Computed values

Crystal	Space group	System	Theory	Remark	Result	lab value
SnScCuTe<sub>3</sub>	#63	119Sn Mössbauer spectroscopy	r2SCAN+rVV10	-	isomer shift against CaSnO3 or SnO2 (Sn) 3.70 mm/s; quadrupole splitting (Sn) 0.39 mm/s; field gradient Vzz (Sn) -4.38 ×10²¹ V/m²; field gradient's asymmetry (Sn) 0.71	-
VTi<sub>2</sub>Te<sub>4</sub>	#12	-	r2SCAN+rVV10	-	largest atomic moment 2.37 μB; magnetisation 0.07 T; size of the spin polarisation at Fermi level 89 %	-
grumiplucite (HgBi<sub>2</sub>S<sub>4</sub>)	-	-	r2SCAN+rVV10	-	volume 25.4 Å³/atom	volume 25.32 Å³/atom (diffraction)
AgBa<sub>3</sub>Si<sub>2</sub>O<sub>8</sub>	#12	-	DFT (r2SCAN)	elastically unstable	density 5.54 g/cm³	-
LaCO	C2/m	P substituting for C, 1 in 8	MACE-MPA-0 (machine-learned potential)	-	substitution energy 0.78 eV	-
Rb2HgI4	P21/m	-	r2SCAN+rVV10	-	energy above hull 4 meV/atom; cohesive energy 2.31 eV/atom; density 4.69 g/cm³; formation energy with spin-orbit coupling -1.129 eV/atom	-
YRbTe<sub>4</sub>	#125	-	hybrid DFT (HSE06)	-	theoretical band gap 0.69 eV	-
GaYS<sub>3</sub>	#40	S on the Ga site (SGa)	r2SCAN+rVV10 with HSE06 band edges	further charges may be stable	emission width at 300 K (electron capture at charge 0) 0.45 eV	-
InSc<sub>3</sub>O	#47	-	DFT (r2SCAN)	-	bulk modulus 95 GPa	-
WMoTa<sub>2</sub>N<sub>4</sub>	#38	-	DFT (r2SCAN)	-	density of states within about 0.4 eV of the Fermi level 0.387 states/eV per atom; highest zone-centre vibration of the computed cell 630.1 cm⁻¹; energy of mixing from Mo3WN4 and Ta3WN4 in the P-6m2 structure -1.009 meV/atom	-
LaAu2InO4	P-1	-	DFT (r2SCAN)	-	volume 15.5 Å³/atom	-
SnAl<sub>5</sub>Sr<sub>2</sub>Ba<sub>3</sub>	#187	-	DFT (r2SCAN)	-	nearest neighbours (Al–Al) 2.72 Å; nearest neighbours (Ba–Al) 3.47 Å; nearest neighbours (Ba–Sn) 3.47 Å; nearest neighbours (Sr–Al) 3.71 Å	-
IrCo<sub>3</sub>Sc<sub>2</sub>	#194	-	DFT (r2SCAN)	-	largest spin moment within a sphere 1.61 μB	-
In<sub>2</sub>Sr<sub>2</sub>O<sub>5</sub>(010)	#12	outermost layer In2Sr2O5, subsurface In2Sr2O5	DFT (r2SCAN)	-	outer atoms move out from slab middle (Sr) -0.03 Å; outer atoms move out from slab middle (In) -0.08 Å	-
ZnHf<sub>2</sub>C	#160	-	DFT (r2SCAN)	-	interband ε2 (3 eV) 8.3; interband ε2 (5 eV) 7.2	-
crystalline OsZn on amorphous Al2O3	-	-	r2SCAN with HSE06 band edges	a learned potential made the glass; doubtful	hole barrier 3.933 eV	-
Au<sub>4</sub>Ca<sub>2</sub>Sr	#71	-	DFT (r2SCAN)	-	plasma frequency 4.10 eV; rms Fermi velocity 6.40 ×10⁵ m/s; resistivity times mean free path 20.6 ×10⁻¹⁶ Ω m²; lowest plasma frequency 3.74 eV; highest plasma frequency 4.62 eV; resistivity times mean free path along best axis 16.6 ×10⁻¹⁶ Ω m²	-
Zn<sub>4</sub>CsN<sub>2</sub>As	#123	-	hybrid DFT (HSE06)	doubtful: it includes the strain energy of another functional's geometry	formation energy 0.06 eV/atom	-
PuAc<sub>3</sub>K<sub>3</sub>Se<sub>8</sub>	#166	-	r2SCAN+rVV10	-	theoretical least direct gap 0.82 eV	-
Ga2SiS	I-42d	N on S's site, in the growth that favours it most	r2SCAN with HSE06 band edges	-	formation energy with Fermi level at valence band top (charge 0) 3.11 eV; formation energy with Fermi level at valence band top (charge -1) 3.16 eV	-
Ag2Sn2Te3	P21/c	-	r2SCAN+rVV10	metallic, and in good metals electrons carry most of the heat	bulk over shear modulus 3.37; longitudinal sound speed 2.68 km/s; transverse sound speed 1.24 km/s; mean sound speed 1.39 km/s; Debye temperature 135 K; minimum lattice thermal conductivity 0.30 W/(m K)	-
SnPd	#63	-	DFT (LDA)	-	formation energy -0.48 eV/atom	-
AlSbSe<sub>4</sub>	#12	-	r2SCAN+rVV10	-	states at Fermi level with spin-orbit coupling 0.31 per eV per atom	-
Al<sub>5</sub>As<sub>3</sub>Se<sub>3</sub>	#25	under an applied pressure of 2 GPa	hybrid DFT (HSE06)	-	lattice constant a 3.906 Å; lattice constant b 11.70 Å; lattice constant c 5.588 Å; density 3.879 g/cm³; mean distance to the nearest neighbour 2.383 Å; shortest distance from As to its first shell of neighbours 2.419 Å	-
SrCu<sub>2</sub>Te<sub>2</sub>O<sub>6</sub>Cl<sub>2</sub>	#4	for T = 300 K	DFT (r2SCAN)	-	lattice thermal conductivity within one 100 nm grain (a) 1.2 W/(m K); lattice thermal conductivity within one 100 nm grain (b) 1.1 W/(m K); lattice thermal conductivity within one 100 nm grain (c) 1.2 W/(m K)	-
wurtzite GaN	P63mc	As on N's site next to Cd on Ga's site	hybrid DFT (HSE06)	As_N–Cd_Ga(+3) can rearrange into a lower defect; As_N–Cd_Ga can rearrange into a lower defect	binding energy (positive if they attract) (As_N(+1) + Cd_Ga(+1) + h⁺ → As_N–Cd_Ga(+3)) 1.76 eV	-
TaMoSi2C4	P3m1	W substituting for Mo, 1 in 4	SOGGA	-	substitution energy 0.02 eV	-
WF5	C2/m	-	rev-vdW-DF2	-	mean distance from the W site to its 6 nearest neighbours 1.927 Å	-
Sc<sub>6</sub>PTe<sub>3</sub>S<sub>2</sub>	#12	-	DFT (r2SCAN)	-	absorption of a small sphere in water (400 to 700 nm) 18 μm²/μm³; absorption of a small sphere in water (700 to 1350 nm) 11 μm²/μm³	-
Rh<sub>2</sub>KSe<sub>4</sub>	#10	-	r2SCAN+rVV10	-	permittivity at 633 nm (ε1) 9.6; permittivity at 633 nm (ε2) 9.9	-
Ni<sub>4</sub>LaBaSi<sub>2</sub>	#187	-	DFT (r2SCAN)	-	electrons per atom (filled shells, Ba 5p) 6.0; band centre from the Fermi level (filled shells, Ba 5p) -13.87 eV; electrons per atom (filled shells, La 5d) 2.1; band centre from the Fermi level (filled shells, La 5d) -2.53 eV; electrons per atom (filled shells, La 4f) 0.2; band centre from the Fermi level (filled shells, La 4f) -1.83 eV	-
xenotime YPO<sub>4</sub>(101)	#141	outermost layer Y, subsurface 2 O	DFT (r2SCAN)	-	filled surface states above valence top 0.38 eV; tensile surface stress averaged over directions 1.0 N/m	-